Calculated properties

crystal & space group & case & theory & remark & result & lab value \\
\hline
magnesium nickel manganese oxide Mg$_{3}$Ni$_{3}$MnO$_{8}$ & R$\bar{3}$m, #166 & at 300 K & r²SCAN+U & - & lattice thermal conductivity 13 W/(m K); isotopically pure lattice thermal conductivity 14 W/(m K); lattice thermal conductivity in 100 nm grains 7.9 W/(m K); lattice thermal diffusivity 4.1 mm²/s; isochoric heat capacity 3.21 MJ/(m³ K); heat capacity weighted anharmonic linewidth percent of frequency 1.3 & - \\
Sc$_{4}$CON$_{2}$ & R$\bar{3}$m, #166 & spin-orbit: if heavy & r²SCAN with the coupling to phonons & - & Sommerfeld coefficient γ in r2SCAN, with any correction for spin-orbit coupling 3.74 mJ/(mol K²) & - \\
Mg$_{6}$Bi$_{2}$PN & Fm$\bar{3}$m, #225 & - & r2SCAN meta-GGA & - & theoretical least direct gap 0.92 eV; theoretical band gap with spin-orbit coupling 0.55 eV & - \\
Ge$_{7}$C & Pmm2, #25 & +3% biaxial strain in the (010) plane & OFR2 & - & density of states within about 0.2 eV of the Fermi level 0.078 states/eV per atom & - \\
Cs$_{2}$ReOCl$_{5}$ & I4mm, #107 & - & r²SCAN+rVV10 & - & electron mass (in the ab plane) 6.0 m_e; electron mass (along c) 3.6 m_e & - \\
PdTeSe$_{4}$ & C2/m, #12 & - & r²SCAN+rVV10 & - & mean Bader basin volume (Pd) 18.5 Å³; mean Bader basin volume (Te) 29.7 Å³; mean Bader basin volume (Se) 25.3 Å³ & - \\
KLiCu2Cl4 & I222 & (001) surface, 8.0 Å film & rev-vdW-DF2 & doubtful: the result may owe much to the strain of another method's geometry & surface electron affinity 3.2 eV & - \\
BaV(PO4)2 & C2/m & at 600 K & r²SCAN+U & - & frequency below which heat is carried in 100 nm grains (50%) 151 cm-1; frequency below which heat is carried in 100 nm grains (90%) 503 cm-1 & - \\
manganese scandium hafnium sulfide MnSc$_{2}$HfS$_{6}$ & R3, #146 & at 600 K & r2SCAN meta-GGA & - & lattice thermal conductivity 1.4 W/(m K); isotopically pure lattice thermal conductivity 1.4 W/(m K); lattice thermal conductivity in 100 nm grains 1.2 W/(m K); lattice thermal diffusivity 0.74 mm²/s; isochoric heat capacity 1.94 MJ/(m³ K); heat capacity weighted anharmonic linewidth percent of frequency 6.0 & - \\
sodium lithium cobalt hydride Na$_{2}$LiCoH$_{6}$ & P$\bar{3}$m1, #164 & neutral lithium-on-cobalt antisite defect, 60-atom cell & DD-r²SCANH & - & theoretical gap between filled and empty levels 3.039 eV; net spin moment of the cell 2 μB; largest spin moment on one atom 0.158 μB & - \\
Ba3SiO5 & I4/mcm & C on O's site, site 16l at 0.13 0.63 0.34 & r²SCAN with HSE06 band edges & - & emission width at 300 K (electron capture at charge 0) 0.60 eV & - \\
K$_{6}$OBr$_{2}$Cl$_{2}$ & C2/m, #12 & - & r²SCAN+rVV10 & - & nearest neighbours (K–O) 2.57 Å; nearest neighbours (K–Cl) 3.05 Å; nearest neighbours (K–Br) 3.26 Å & - \\
Sr$_{2}$CuSF$_{3}$ & P4/nmm, #129 & - & r2SCAN meta-GGA & - & shear modulus 35 GPa; Young's modulus 92 GPa & - \\
hexagonal AlB$_{2}$(0001) on an orthorhombic PbCl$_{2}$(001) substrate & - & - & r²SCAN+rVV10 & - & shortest distance across 3.00 Å; interface dipole 0.12 eV & - \\
Ti$_{4}$C$_{2}$GeZn & P$\bar{6}$m2, #187 & - & r2SCAN meta-GGA & - & theoretical band gap 0.0 eV & - \\
Cs$_{3}$SO$_{4}$Br & P$\bar{4}$3m, #215 & - & HSE06+BSE & - & binding energy of the lowest direct exciton 1.271 eV; refractive index at 589 nm with excitons 1.633 & - \\
lanthanum magnesium lead hydride LaMgPbH & P4/nmm, #129 & - & HSE06 hybrid DFT & - & theoretical band gap 0.0 eV & - \\
a-Hf$_{2}$Si$_{2}$N$_{2}$O$_{5}$ & - & sulfur atom occupying an oxygen site, mean over sites, Fermi level at the valence band's top, against orthorhombic S8 and O2 molecules & r2SCAN meta-GGA & the same calculation in HSE06 failed its lab check in oxides; a learned potential made the glass & formation energy (charge +2) 3.25 eV; formation energy (charge +1) 4.06 eV; formation energy (charge 0) 4.22 eV; formation energy (charge -1) 7.37 eV & - \\
LaNi$_{2}$SbP & P4/nmm, #129 & - & r2SCAN meta-GGA & - & mean Bader charge (La) 1.56 e; mean Bader charge (Ni) -0.19 e; mean Bader charge (Sb) -0.49 e; mean Bader charge (P) -0.69 e & - \\
half-Heusler MgNiBi & - & - & r2SCAN meta-GGA & - & colour CIELAB (L*) 60; colour CIELAB (a*) 3; colour CIELAB (b*) -29; colour CIELAB (C*) 29 & - \\
Sc$_{3}$Sn intermetallic & Pm$\bar{3}$m, #221 & - & r2SCAN meta-GGA & - & shear modulus 45.7 GPa; Young's modulus 113 GPa; Poisson ratio 0.23; density 4.57 g/cm³; hydrostatic bulk modulus 69.7 GPa; universal anisotropy index 0.54 & - \\
thallium cadmium manganese chloride Tl$_{2}$CdMnCl$_{6}$ & R$\bar{3}$, #148 & - & r²SCAN+U+rVV10 & - & distance to the next valence band of its spin 0.40 eV & - \\
vanadium cobalt telluride VCo$_{3}$Te$_{4}$ & P$\bar{4}$3m, #215 & - & PET-OMat-S (machine-learned potential) & - & lowest optical phonon at the zone centre (negative if imaginary) 42.99 cm⁻¹ & - \\
zinc indium sulfide Zn$_{3}$In$_{2}$S$_{6}$ & P3m1, #156 & - & r²SCAN+rVV10 & - & bulk modulus 68 GPa & - \\
a-Si$_{3}$Te$_{5}$Se$_{2}$ & - & - & r²SCAN+rVV10 & a learned potential made the glass; this method failed its lab check; its conductivities tend to be low & Allen-Feldman thermal conductivity at 300 K 0.120 W/(m K); thermal diffusivity at 300 K 0.109 mm²/s & - \\
calcium manganese oxide Ca$_{6}$MnO$_{8}$ & Fm$\bar{3}$m, #225 & - & r²SCAN+U shifted to the HSE06 gap & - & refractive index at long wavelengths 1.90; electronic permittivity 3.60; refractive index at 589 nm 1.95; Abbe number 23; onset of direct absorption at 1 per μm 4.08 eV; theoretical onset above band gap 0.30 eV & - \\
Hf$_{2}$MoIn intermetallic & P4/mmm, #123 & - & DFT (PBEsol) & - & formation energy -0.2 eV per atom & - \\
Hf$_{2}$Ir intermetallic & I4/mcm, #140 & - & r2SCAN meta-GGA & - & field gradient's asymmetry (Hf) 0.80; highest NQR line (Hf) 371 MHz & - \\
CoP$_{2}$O$_{6}$ & P$\bar{3}$1m, #162 & - & TPSSh & not the ground state & volume 9 Å³ per atom & CoP2O6 (C2/c): volume 11.84 Å³/atom (diffraction) \\
cubic ZnSe(110)/tetragonal AlInP$_{2}$(112) [zincblende (110)] heterojunction, lattice match 2 & - & - & r²SCAN+rVV10 with HSE06 band edges & not checked against measurements & valence offset (film less substrate) -0.27 eV; conduction offset (film less substrate) -0.12 eV & - \\
ordered Ba$_{0.5}$Ca$_{0.5}$Ni$_{2}$Si & P$\bar{6}$m2, #187 & - & r2SCAN meta-GGA & - & states at the Fermi level per eV per atom of its element (Ba 5d) 0.63; states at the Fermi level per eV per atom of its element (Ca 3d) 0.27; states at the Fermi level per eV per atom of its element (Ni 3d) 0.62; states at the Fermi level per eV per atom of its element (Si 3p) 0.48 & - \\
HfB$_{2}$/ZnO(10$\bar{1}$0) & - & - & r²SCAN with HSE06 band edges & this method failed its lab check & electron barrier 0.07 eV; hole barrier 2.43 eV & - \\